Calculated properties

Crystal & Space group & Functional & Result & observed \\
\hline
La$_3$NiAl$_4$ & Pmmn & r2SCAN meta-GGA & ΔE$_{hull}$ 86 meV per atom; E$_{coh}$ 4.30 eV atom⁻¹; total density of states (TDOS) at E$_F$ 0.64 per eV per atom; γ$_{bare}$ 12.08 mJ/(mol K²); density ρ 4.95 g cm⁻³ & - \\
Ti4Sn & Imma & PBEsol+DMFT at 600 K with a fixed double counting & magnetic-ion contribution to the states at the poorer edge of the DMFT gap (0 if there is no gap or a wide band sets it) 0.00 %; electronic heat capacity coefficient by DMFT 24.65 mJ/(mol K²) & - \\
BaMgCu & P-62m & r2SCAN meta-GGA & ΔE$_{hull}$ 96 meV per atom; E$_{coh}$ 2.54 eV atom⁻¹; total density of states (TDOS) at E$_F$ 0.74 per eV per atom; γ$_{bare}$ 5.22 mJ/(mol K²); density ρ 4.35 g cm⁻³ & - \\
YB$_6$ & Pm-3m & r2SCAN meta-GGA & phonon contribution to the entropy (T = 50 K) 16.1 J/(mol K); phonon contribution to the entropy (T = 100 K) 35.0 J/(mol K); phonon contribution to the entropy (T = 200 K) 67.2 J/(mol K); phonon contribution to the entropy (T = 298 K) 99.4 J/(mol K); phonon contribution to the entropy (T = 600 K) 182.7 J/(mol K); phonon contribution to the entropy (T = 1000 K) 260.4 J/(mol K) & Y0.142857B0.857143 (alloy, Pm-3m): standard entropy 13.5 J/(mol K) (300 K, relaxation and adiabatic calorimetry) \\
Ag$_9$Zn$_2$Al & P4/mmm & r2SCAN meta-GGA & ΔE$_{hull}$ 30 meV per atom; E$_{coh}$ 2.71 eV atom⁻¹; total density of states (TDOS) at E$_F$ 0.27 per eV per atom; γ$_{bare}$ 7.7 mJ/(mol K²); density ρ 9.44 g cm⁻³ & - \\
monoclinic Gd$_2$W$_3$O$_{12}$ & - & r2SCAN meta-GGA & constant-volume heat capacity at 50 K 70 J/(mol K); constant-volume heat capacity at 100 K 153 J/(mol K); constant-volume heat capacity at 200 K 257 J/(mol K); constant-volume heat capacity at 298 K 314 J/(mol K); constant-volume heat capacity at 600 K 386 J/(mol K); constant-volume heat capacity at 1000 K 410 J/(mol K) & - \\
Ca2Si5N8 & Cc & r2SCAN, quasi-harmonic to first order, at constant pressure, with the electrons' part, if any & r2SCAN-calculated heat capacity Cp at room temperature 226 J/(mol K) & - \\
Ag$_3$TaTe$_4$ & P-43m & r2SCAN, harmonic & upper-to-lower edge frequency ratio of the lowest phonon band gap (r2SCAN, 1 if no gap) 1.13; phonon zero-point energy computed with the r2SCAN functional 20.2 meV per atom; vibrational entropy S$_{vib}$ at 298 K (r2SCAN) 368.0 J/(mol K) & - \\